Computed values

When half-Heusler ScNiSb (F-43m) is calculated with DFT-r2SCAN, the lattice thermal conductivity in its best direction at 300 K by the Boltzmann equation in r2SCAN is 14.38 W/(m K).
We ran LAK on YZrPSe (R3m) and found that its volume is 22.2 Å³ per atom.
We ran DFT-r2SCAN on FeNi6Ag (P4/mmm) and found that its volume is 11.5 Å³ per atom.
We ran DFT-HSE06 on the point defect Se_Ge in Ba2GeTe2Se2 (P2_1/m) (remark: further charges may be stable) and found that its transition level above valence band (+2/0) is 0.28 eV and its transition level below conduction band (+2/0) is 1.27 eV.
We ran HSE06+SOC on BaMg2Bi2 (P-3m1) and found that its undoped Seebeck coefficient with scattering by density of states (300 K) is -563 μV/K.
When LiCm2IrO6 (P2_1/c) is calculated with DFT-r2SCAN, the field gradient's asymmetry (Li) is 0.99, the quadrupole coupling size (Li) is 0.088 MHz and the highest NQR line (Li) is 0.051 MHz.
When C10H22Cl4Se2Sn (C2/c) is calculated with r2SCAN+rVV10, the volume is 11.2 Å³ per atom. Experimentally, C10H22Cl4Se2Sn (C2/c) has a volume of 11.67 Å³/atom (120 K, diffraction).
We ran DFT-r2SCAN on Cr4Rh3Pt (Pmma) and found that its nearest neighbours (Cr–Rh) is 2.65 Å and its nearest neighbours (Cr–Pt) is 2.67 Å.
When Sr3Au2Al2O5 (I2_13) is calculated with DFT-r2SCAN, the shear modulus is 36 GPa and the Young's modulus is 95 GPa.
We ran r2SCAN+rVV10 on La5SnBi4 (I4/m) and found that its unscreened plasma energy of free electrons is 2.44 eV, its least unscreened plasma energy over polarisations is 2.23 eV, its lowest plasmon is 9.55 eV, its sunlight absorbed by an opaque piece is 61 %, its daylight through a 10 nm film is 43 % and its width of hyperbolic range is 0.00 eV.
When the CaPtF6(01-12)/Sr3V2O8(0001) interface is calculated with r2SCAN+rVV10 with HSE06 band edges, the valence offset (film less substrate) is -1.48 eV and the conduction offset (film less substrate) is -2.07 eV.
We ran DFT-r2SCAN on Sc5Zr5Sb6 (Amm2) and found that its plasma frequency is 2.85 eV, its rms Fermi velocity is 3.70 ×10⁵ m/s, its resistivity times mean free path is 24.5 ×10⁻¹⁶ Ω m², its lowest plasma frequency is 2.14 eV, its highest plasma frequency is 3.80 eV and its resistivity times mean free path along best axis is 15.4 ×10⁻¹⁶ Ω m².
We ran r2SCAN+U on BiCr(SeO3)3 (P212121) and found that its energy above hull is 0.0 meV/atom, its density is 5.11 g/cm³ and its formation energy with spin-orbit coupling is -1.261 eV/atom.
When a random alloy of Mo0.238Nb0.762Si2 (P6222) is calculated with DFT-r2SCAN, the volume is 14.2 Å³ per atom.
When AgCu15Al4 (P4/mmm) is calculated with PET-OMat-S (machine-learned potential), the formation energy is -0.13 eV per atom.
We ran DFT-r2SCAN on osmium-189 Mössbauer spectra of BaCrOsO6 (P312) and found that its isomer shift against a source of ¹⁸⁹Ir (Os) is -1.39 mm/s.
We ran DFT-r2SCAN on LaCoCuGa2 (P4/nmm) and found that its volume is 18.0 Å³ per atom.
When hole transport in α-zinc orthophosphate is calculated with r2SCAN+SOC, the highest power factor over relaxation time (300 K) is 6.8 ×10¹⁰ W/(m K² s), the highest power factor over relaxation time (600 K) is 12 ×10¹⁰ W/(m K² s) and the highest power factor over relaxation time (900 K) is 15 ×10¹⁰ W/(m K² s).
When Mn3CoIr12 (P4/mmm) is calculated with DFT-r2SCAN, the states at Fermi level with spin-orbit coupling is 0.84 per eV per atom and the cohesive energy with spin-orbit coupling is 5.86 eV/atom.
When a self-localized electron in Sr6ScAl(BO3)6 (R-3) is calculated with DFT-r2SCAN, the trapping energy is 1.24 eV, the level below conduction band is 2.52 eV and the distortion energy is 1.28 eV.
When Ga2TeSe2 (Cc) is calculated with r2SCAN+rVV10, the density is 5.23 g/cm³ and the cohesive energy is 3.37 eV/atom.
When Co4Rh (I4/m) is calculated with DFT-r2SCAN, the unscreened plasma energy of free electrons is 6.64 eV, the plasmonic quality −ε1/ε2 at 633 nm is 0.31, the sunlight absorbed by an opaque piece is 30 %, the daylight through a 10 nm film is 18 %, the width of hyperbolic range is 0.00 eV and the mean interband ε2 from 800 to 2500 nm is 34.
We ran DFT-r2SCAN on titanium (Ibam) and found that its reflectance (450 nm) is 58 %, its reflectance (550 nm) is 60 %, its reflectance (633 nm) is 60 % and its reflectance (650 nm) is 61 %.
We ran r2SCAN with HSE06 band edges on the point defect Li_Mg in La2MgNiO6 (R-3) and found that its unpaired electrons (charge +1) is 0.00, its unpaired electrons (charge 0) is 1 and its unpaired electrons (charge -1) is 0.00.
We ran DFT-PBEsol on Y2W2S9 (P-1) and found that its lowest optical phonon at the zone centre (negative if imaginary) is 41.06 cm⁻¹.
We ran DFT-r2SCAN on LuY7O12 (I2_12_12_1) (at 300 K) and found that its lattice thermal conductivity (a) is 10 W/(m K), its lattice thermal conductivity (b) is 10 W/(m K) and its lattice thermal conductivity (c) is 10 W/(m K).
When the Ga_Si–C_O center in α-quartz silica is calculated with DFT-r2SCAN (remark: C_O–Ga_Si(-3) may not be converged; C_O–Ga_Si can rearrange into a lower defect), the binding energy (positive if they attract) (C_O(-2) + Ga_Si(-1) → C_O–Ga_Si(-3)) is -1.38 eV.
When Ca5Cr3O13 (P1) is calculated with r2SCAN+U, the energy above hull is 37 meV/atom and the density is 3.31 g/cm³.
When CZTS (I-4) is calculated with DFT-r2SCAN, the highest mode slope is 6.2 cm-1/GPa, the highest mode Gruneisen parameter is 1.39, the least Gruneisen parameter of modes from 50 cm-1 is -0.4 and the bulk modulus is 77 GPa. When it is measured, the bulk modulus is 74 GPa (ordered kesterite, 300 K, high-pressure powder XRD).
When Ga3NPSb (P1) is calculated with DFT-PBEsol, the volume is 18.9 Å³ per atom.
We ran PBEsol+DMFT on geikielite (magnesium titanate) and found that its largest lasting moment of a d shell in the paramagnet is 0.000 μB and its largest instantaneous moment of a d shell is 1.168 μB.
When P63/mmc Tc(0001) on P63mc InN(0001)A is calculated with r2SCAN+rVV10, the shortest distance across is 1.97 Å and the interface dipole is -0.117 eV.